DFT results

Tm3ScNi8Sn4 (Pm-3m) | r²SCAN, quasi-harmonic to first order | average linear CTE at 300 K (r2SCAN): 17.0 10⁻⁶/K | r²SCAN mean coefficient of linear thermal expansion (CLTE) between 300 and 1000 K: 17.5 10⁻⁶/K | average Grüneisen parameter at 300 K (r2SCAN): 2.56 | thermal pressure coefficient αK_T at 300 K calculated with r²SCAN: 6.55 MPa/K
TlInCl2 (P-1) | a fit to the RPA's screening (on r²SCAN's bands) | screening parameter: 1.18 Å⁻¹
LiHgO (R-3m) | HSE06 | calculated bandgap: 1.7 eV
cubic Rb2Te | LDA (remark: doubtful) | directionally averaged hole effective mass (harmonic mean): 1.863 m_0
3R-MoSSe (R3m), free-standing 2D crystal, N = 3 layers | PBE+D3(BJ) | energy of cleavage: 0.6 J/m²
NaCu2S2 (R-3m) | r²SCAN+rVV10, for the best-conducting or the mean polarisation | energy of the lowest-lying plasmon mode for the most conducting or the mean polarization: 2.10 eV
RbAu (P4_2/nmc) | r²SCAN | calculated smallest direct gap: 1.30 eV
PbZnS2 (P-4m2) | PBEsol | lowest zone-centre optic mode frequency (negative when imaginary): 53.74 cm⁻¹
B1 BaSe | HSE06@PBE | calculated direct band gap: 2.948 eV [experiment: smallest direct gap 3.66 eV (NaCl type, single crystal, 2 K, direct gap at X point)]
Tl2HgSiTe4 (I-42m) | r²SCAN with spin-orbit coupling | E_inv (r2SCAN, negative for inverted bands): 1.14 eV
LiCrF5 (P2_1/c) | r²SCAN+U | calculated density: 3.38 g/cc
cubic CaF2 | r²SCAN | calculated direct band gap: 8.240 eV [experiment: smallest direct gap 12.1 eV (far-UV reflectance)]
SiO2 (Pna2_1) | r²SCAN | mean atomic volume: 17 Å³/atom [experiment: SiO2 (P3121): volume 12.62 Å³/atom (diffraction)]
CuBr2 (C2/c) | rev-vdW-DF2 | mean atomic volume: 29 Å³/atom [experiment: CuBr2 (C2/m): volume 25.58 Å³/atom (293 K, diffraction)]
LiZn4P3 (Cm) | HSE06 | calculated bandgap: 1.0 eV
MgCNi3 (Pm-3m), -2% (001) biaxial strain | PBEsol | mean atomic volume: 10 Å³/atom
rocksalt ZrC | PBEsol | bulk modulus B: 237 GPa [experiment: bulk modulus 206 GPa (298 K)]
Ra2CaCl6 (P-62m) | r²SCAN+rVV10 | minimum optical vibrational frequency: 56 cm⁻¹ | highest phonon frequency: 237 cm⁻¹
La3Yb (Pm-3m) | linear response in PBEsol | EPC constant λ: 0.94
GeI2 (R-3m) | HSE06 | calculated bandgap: 2.6 eV [experiment: GeI2 (P-3m1): band gap 2.59 eV (optical measurement)]
ferroselite (FeSe2), -1.2% (100) biaxial strain | PET-MAD-S 1.6 (machine-learned potential) | orientation-averaged phonon thermal conductivity at 300 K: 29.22 W/m-K | isotopically pure lattice thermal conductivity κ_pure at 300 K, averaged over x, y and z: 34.79 W/m-K [experiment: unstrained FeSe2 (Pnnm): thermal conductivity 7.96 W/(m K) (polycrystal, 99.7% dense, 300 K, less the electrons' part, laser flash)]
Ba3CdN (Cmcm) | r²SCAN | calculated density: 5.07 g/cc | cohesive energy of the solid: 2.78 eV per atom | DOS at the Fermi level: 0.468 per eV per atom
Cu3Au-type PtCu3, +0.75% (111) biaxial strain | PBEsol | basal-plane ρλ: 9.210 10⁻¹⁶ Ω m² | out-of-plane (c-axis) ρλ product: 8.116 10⁻¹⁶ Ω m² | strain energy: 1.326 meV per atom | average in-plane stress (tensile positive): 2.361 GPa
K5Nb4SbO15 (Cm) | r²SCAN | calculated density: 4.83 g/cc | E_compound − E_competing phases: 7 meV per atom | cohesive energy of the solid: 5.58 eV per atom